Q: What does HSE06 give for NiTeO₄ (#74)?
A: The calculated band gap of the monolayer is 2.67 eV.

Q: What does r2SCAN give for Sc4AlC2Sb (P-6m2)?
A: The imaginary dielectric function ε_2 (interband only) at 3 eV is 7.9 and the imaginary dielectric function ε_2 (interband only) at 5 eV is 8.4.

Task: estimate the r2SCAN+D3(BJ) result for Ga₄AlN₂As₃ (#160).
Answer: DOS within ~0.2 eV of E_F 0.063 states/eV per atom

Q: What does r2SCAN give for Ca₃Mg₃In₂ (#189)?
A: The hyperbolic bandwidth is 0.00 eV and the mean interband ε″ (800–2500 nm) is 39.

Task: estimate the r2SCAN result for Na₄Pd₂O (#139).
Answer: volume 16.2 Å³/atom

Q: What does r2SCAN+rVV10 with HSE06 band edges give for P63/mmc NiSb(10-10) on C2/c YNbO4(010) (remark: this method failed a lab check: a barrier's change between two metals on one substrate)?
A: The n-type SBH is 1.63 eV and the p-type SBH is 3.55 eV.

Task: estimate the r2SCAN result for TiFeZn (#107).
Answer: magnetic ordering (Curie) temperature 935 K, magnetic transition temperature (MFA) 1250 K, Weiss temperature 1250 K and magnon energy bandwidth 434 meV

Task: estimate the SCAN+rVV10 result for high-temperature BaSiO₃(001) surface (18.7 Å thick).
Answer: conduction band minimum below the vacuum level 0.64 eV

Q: What does r2SCAN give for Mg₃Sn₄ (#166)?
A: The σ_abs/V for a small spherical nanoparticle in water at λ = 400–700 nm is 20 μm²/μm³ and the σ_abs/V for a small spherical nanoparticle in water at λ = 700–1350 nm is 0.64 μm²/μm³.

Task: estimate the PBE0 result for Hf₃S₅Te (#157).
Answer: calculated band gap 2.15 eV

Task: estimate the r2SCAN result for CuNi₅Se₈ (#216).
Answer: electronic density of states at the Fermi level N(E_F) 0.51 per eV per atom

Task: estimate the r2SCAN result for SrRhAs (P213) (remark: metallic, and in good metals electrons carry most of the heat).
Answer: bulk-to-shear modulus ratio 4.13, longitudinal elastic wave velocity (v_l) 4.16 km s⁻¹, sound velocity v_T (shear mode) 1.78 km s⁻¹, average acoustic velocity 2.01 km s⁻¹, T_D 210 K and amorphous limit of the lattice thermal conductivity 0.53 W m-1 K-1

Task: estimate the HSE06+SOC result for n-type carriers in Ag₂Hf(BO₃)₂ (#12).
Answer: thermopower S with 1e+18 carriers/cm³ at 600 K -478 uV/K, thermopower S with 1e+19 carriers/cm³ at 600 K -283 uV/K and thermopower S with 1e+20 carriers/cm³ at 600 K -113 uV/K

Q: What does PBEsol give for AgRhS₂ (#166)?
A: The lowest Γ-point phonon frequency excluding acoustic modes (imaginary reported as negative) is 68.93 cm⁻¹.

Task: estimate the PBE+U result for La₃CrReO₉ (#2).
Answer: lattice parameter a 5.658 Å, b 6.989 Å and cell parameter along the c axis 11.23 Å

Q: What does r2SCAN+SOC give for V₃Mn₄Ge (#47)?
A: The magnetic hardness parameter κ is 0.65, the theoretical limit of the magnetic energy product (BH)_max is 56 kJ/m³ and the spin part of the magnetisation is 0.53 T.

Q: What does r2SCAN+rVV10 with HSE06 band edges give for a magnesium atom occupying a scandium lattice site in Sr₃ScP₃ (#14) (growth conditions giving the lowest defect formation energy)?
A: The formation energy ΔE_f with the Fermi level at the center of the bandgap is 0.54 eV.

Q: What does r2SCAN give for Ti₅NbSb₂(110) surface (#115) (terminated by 2 Sb, with 2 Ti beneath)?
A: The work function Φ is 4.52 eV.

Task: estimate the HSE06+SOC result for SiTe (#36).
Answer: undoped electrical conductivity over relaxation time at 600 K 0.0015 ×10¹⁸ per Ω m s and undoped electrical conductivity over relaxation time at 900 K 0.051 ×10¹⁸ per Ω m s

Task: estimate the r2SCAN result for amorphous Sr48Si35Mg17 oxide (remark: a learned potential made the glass).
Answer: energy of formation (E_form) -3.120 eV atom⁻¹

Task: estimate the r2SCAN result for La₂Pd₂Al (#127).
Answer: real part of the relative permittivity at 633 nm -4.2 and ε″(633 nm) 18

Q: What does MACE-MPA-0 (machine-learned potential) give for Co₂AlSi (#225) (biaxially strained by +0.8% in the (110) plane)?
A: The lowest Γ-point phonon frequency excluding acoustic modes (imaginary reported as negative) is 221.6 cm⁻¹.

Q: What does r2SCAN+rVV10 give for C₁₄H₂₈N₂O₁₂Zn (#2)?
A: The electron effective mass m_e* at 18° to [01−1] is 12 m0 and the electron effective mass m_e* at 10° to [011] is 35 m0.

Q: What does r2SCAN+rVV10 give for TiAl(101) on HfO2(001) (baddeleyite structure) (remark: this method failed a lab check: a work of adhesion's change between two substrates)?
A: The interfacial work of separation is 1.86 J/m², the interfacial work of adhesion (bounded above by 2γ of the metal) is 1.86 J/m² and the Young contact angle θ_Y is 95.2 degrees.

Task: estimate the r2SCAN with HSE06 band edges result for F on Se's site in CuBSeS (Cc).
Answer: charge-state transition level (+1/0) referenced to the VBM 1.35 eV, charge-state transition level (+1/0) under the CBM 1.03 eV, charge-state transition level (0/-1) referenced to the VBM 1.57 eV and charge-state transition level (0/-1) under the CBM 0.80 eV

Task: estimate the r2SCAN result for Y6NiS5 (C2/m).
Answer: electronic density of states at the Fermi level N(E_F) 0.27 per eV per atom

Q: What does r2SCAN+rVV10 with HSE06 band edges give for a manganese atom occupying a tin lattice site in K₂Au₂SnS₄ (#2)?
A: The ZPL (e⁻ capture at q = 0) is 1.47 eV.

Q: What does r2SCAN give for La₂CuGa (#38)?
A: The ρ(300 K) for 8 nm × 8 nm wire from r2SCAN is 98.7 uOhm cm.

Task: estimate the r2SCAN+rVV10 result for KSr₂YBr₈ (#10).
Answer: hole mass 19° off the bc-plane normal 9.3 m0, hole eff. mass (19° from c) 19 m0 and hole effective mass along b 26 m0

Task: estimate the HSE06 result for an antimony atom occupying a silicon lattice site complexed with a hydrogen interstitial in zinc-blende Si₀.₅Ge₀.₅ (#216) (compositionally ordered alloy) (remark: Sb_Si–H_i(0) can rearrange into a lower defect; Sb_Si–H_i can rearrange into a lower defect).
Answer: M_tot (q = 0) 0 μB

Q: What does HSE06 give for Rb₂Mo₃O₁₀ (#15)?
A: The calculated E_g (direct) is 4.96 eV and the calculated band gap including spin-orbit coupling is 4.90 eV.

Q: What does rVV10 give for MoO₃-II (#11) (remark: without LO-TO splitting)?
A: The highest Γ-point phonon frequency is 994 cm⁻¹.
Experimentally, MoO3 (orthorhombic alpha, Pnma) has a highest zone-centre phonon of 996 cm⁻¹ (300 K, micro-Raman).